Simulation summary

Within HSE06 hybrid DFT, IrAg₇ (Fm3̄m) ((001)-plane biaxial strain: -1.5%) (remark: without LO-TO splitting) is found to have a highest zone-center phonon of 183 cm⁻¹. Within PET-OMAD-S (machine-learned potential), NbRh5 (Cmmm) (+2.4% biaxial strain in the (001) plane, other dimensions held) is found to have a lowest optical phonon at the zone centre (negative if imaginary) of 126.8 cm⁻¹. the (103) lanthanum oxytelluride surface (I4/mmm) was studied in r²SCAN+rVV10, where its surface energy equals 0.84 J/m². Within vdW-DF3-opt2, Ni3TeO6 (R3) is found to have a theoretical band gap of 0.21 eV. When it is measured, the band gap is 2.6 eV (single crystal, optical transmittance). KMnAs (P4/nmm) was studied in r²SCAN+rVV10, where its rms displacement along one axis at 0 K (K) equals 0.061 Å, its rms displacement along one axis at 0 K (Mn) equals 0.047 Å and its rms displacement along one axis at 0 K (As) equals 0.043 Å. Within vdW-DF-cx, potassium lead chloride (P2₁/c) (remark: it relaxed far from the starting structure) is found to have a formation energy of -1.53 eV per atom. Within PBE0, magnesium on the silicon site neighboring phosphorus on the silicon site in beta-silicon nitride is found to have a binding energy (positive if they attract) (Mg_Si(0) + P_Si(+1) → Mg_Si–P_Si(+1)) of 0.57 eV, a binding energy (positive if they attract) (Mg_Si(-1) + P_Si(+1) → Mg_Si–P_Si(0)) of 1.01 eV, a binding energy (positive if they attract) (Mg_Si(-2) + P_Si(+1) → Mg_Si–P_Si(-1)) of 1.52 eV and a binding energy (positive if they attract) (Mg_Si(-2) + P_Si(-1) → Mg_Si–P_Si(-3)) of -0.37 eV. Hole carriers in Zn₄P₆N₁₂S (I4̄3m) was studied in HSE06 + SOC, where its highest power factor over relaxation time (300 K) equals 22 ×10¹⁰ W/(m K² s), its highest power factor over relaxation time (600 K) equals 32 ×10¹⁰ W/(m K² s) and its highest power factor over relaxation time (900 K) equals 35 ×10¹⁰ W/(m K² s). Within r2SCAN meta-GGA, ScNbIr2Sb2 (Pmn21) is found to have a bulk modulus of 160 GPa. Within r²SCAN+rVV10 with HSE06 band edges, fluorine on the sulfur site in 1T-zirconium disulfide (remark: further charges may be stable) is found to have a transition level above valence band (+1/0) of 1.66 eV and a transition level below conduction band (+1/0) of 0.02 eV. Within r²SCAN+rVV10, Li₃TaO₄ (001) with a CoGa₃ (001) overlayer is found to have a shortest distance across of 1.99 Å and an interface dipole of 0.92 eV. PbSe (100) with a MgTe₂ (100) overlayer was studied in r²SCAN+rVV10, where its work of separation equals 0.337 J/m², its shortest distance across equals 3.24 Å and its interface dipole equals 0.134 eV. Within r2SCAN meta-GGA, Pt₂AgAu (R3̄m) is found to have a volume of 16.2 Å³ per atom. Within r2SCAN meta-GGA, Ba₂OsO₃N (Cmcm) is found to have a shear modulus of 61 GPa and a Young's modulus of 157 GPa. Within r²SCAN+rVV10 shifted to the HSE06 gap, K₂TiSb₂Se₆ (C2/m) is found to have a refractive index at long wavelengths of 3.71, an electronic permittivity of 13.8, a refractive index at 589 nm of 1.96, a birefringence at long wavelengths of 1.557, a birefringence at 589 nm of 1.319 and an onset of direct absorption at 1 per μm of 1.04 eV. Within r²SCAN+rVV10, Y₂BiS (R3̄m) is found to have an electrons per atom (filled shells, Y 4d) of 2.1, an electrons per atom (filled shells, Bi 6s) of 1.6, a band centre from the Fermi level (filled shells, Bi 6s) of -11.19 eV, an electrons per atom (filled shells, Bi 6p) of 3.8, a band centre from the Fermi level (filled shells, Bi 6p) of -2.60 eV and an electrons per atom (filled shells, S 3p) of 4.7. Within r2SCAN meta-GGA, In2Ga5As5Sb2 (R3m) (at 1 GPa) is found to have a lattice constant a of 4.173 Å, a lattice constant c of 71.64 Å, a density of 5.518 g/cm³, a mean distance to the nearest neighbour of 2.501 Å, a shortest distance from Ga to its first shell of neighbours of 2.438 Å and a longest distance from Ga to its first shell of neighbours of 2.625 Å. Within r2SCAN meta-GGA, YPd3Au4 (I4/mmm) is found to have a states at Fermi level with spin-orbit coupling of 0.48 per eV per atom. Within r2SCAN meta-GGA, Co3NiSi8 (Pm-3m) is found to have a states at the Fermi level per eV per atom of its element (Co 3d) of 0.37, a states at the Fermi level per eV per atom of its element (Ni 3d) of 0.15 and a states at the Fermi level per eV per atom of its element (Si 3p) of 0.17. Within r2SCAN meta-GGA, a dilute Ca solute in NiSi2 (Fm-3m) (remark: it replaces Si) is found to have a heat of solution at saturation of 2.64 eV and a change of volume of 13.4 Å³ per solute atom. Within r2SCAN meta-GGA, YCu₂Sb₂ (Cmcm) is found to have an electrons per atom (filled shells, Y 4d) of 2.2, a band centre from the Fermi level (filled shells, Y 4d) of -2.82 eV, an electrons per atom (filled shells, Cu 3d) of 9.8, a band centre from the Fermi level (filled shells, Cu 3d) of -3.11 eV, an electrons per atom (filled shells, Sb 5s) of 1.6 and a band centre from the Fermi level (filled shells, Sb 5s) of -9.77 eV. Within r2SCAN meta-GGA, Sc₆SbAs₂P₃ (C2/m) is found to have an elastic constant (C46) of -9.0 GPa. P63/mmc TaS2(0001) on R-3 MgPSe3(0001) was studied in r²SCAN+rVV10, where its shortest distance across equals 3.46 Å and its interface dipole equals 0.17 eV. MgPt₂In₄ (R3̄m) was studied in r2SCAN meta-GGA, where its electrons per atom (filled shells, Pt 5d) equals 9.1, its band centre from the Fermi level (filled shells, Pt 5d) equals -3.52 eV, its electrons per atom (filled shells, In 5s) equals 1.2, its band centre from the Fermi level (filled shells, In 5s) equals -5.60 eV, its electrons per atom (filled shells, In 5p) equals 2.0 and its band centre from the Fermi level (filled shells, In 5p) equals -3.25 eV.